When triclinic C$_{10}$H$_{10}$N$_4$ (space group P$\bar{1}$, #2) is calculated with r²SCAN+rVV10, the distance to the next valence band is 0.10 eV. When monoclinic barium lead neptunium oxide (Ba$_2$PbNpO$_6$) (space group C2/m, #12) is calculated with DFT (r2SCAN), the energy above hull is 24 meV/atom, the cohesive energy is 5.66 eV/atom, the density is 7.77 g/cm³ and the formation energy with spin-orbit coupling is -2.825 eV/atom. When Sr3Cr2O8 (monoclinic, orbitally ordered, C2/c) is measured, the saturation moment per atom is 0.1515 μB (single crystal, in a saturating field, 1.5 K, pulsed high-field magnetisation). When rhombohedral strontium chromium oxide (Sr$_3$Cr$_2$O$_8$) (space group R$\bar{3}$m, #166) is calculated with DFT (r2SCAN), the magnetisation is 0.13 T and the spin polarisation at Fermi level is 100 %. We ran DFT (r2SCAN) on tetragonal copper cobalt aluminum selenide (CuCoAlSe$_4$) (space group P4$_1$22, #91) (at 600 K) (remark: metallic, and in good metals electrons carry most of the heat; the lattice part leaves out scattering by electrons, so may be too high) and found that its lattice thermal conductivity is 3.7 W/(m K), its isotopically pure lattice thermal conductivity is 3.8 W/(m K), its lattice thermal conductivity in 100 nm grains is 2.4 W/(m K), its lattice thermal diffusivity is 1.7 mm²/s, its isochoric heat capacity is 2.14 MJ/(m³ K) and its heat capacity weighted anharmonic linewidth percent of frequency is 2.6. When monoclinic HgAg$_2$SiTeS$_3$ (space group Cm, #8) is calculated with r²SCAN+rVV10, the density is 5.84 g/cm³ and the cohesive energy is 3.27 eV/atom. We ran BLYP on trigonal Ba$_2$SH$_2$ (space group P$\bar{3}$m1, #164) (at 8 GPa) and found that its lowest optical phonon at the zone centre (negative if imaginary) is 80.94 cm⁻¹, its mean electronic relative permittivity is 4.333, its long-wavelength refractive index (mean over directions) is 2.082 and its birefringence (extraordinary less ordinary index) is 0.008. When SrAu2Al5 (space group Immm) is calculated with DFT (r2SCAN), the root mean square Fermi speed is 0.82 ×10⁶ m/s, the coupling weighted logarithmic mean phonon energy is 17 meV, the coupling weighted root mean square phonon energy is 22 meV, the lambda times mean square phonon energy is 170 meV², the phonon energy below which half of lambda lies is 19 meV and the highest phonon energy is 51 meV. When trigonal intermetallic Ir$_2$In$_3$ (space group P$\bar{3}$m1, #164) is calculated with vdW-DF-C09, the volume is 20 Å³/atom.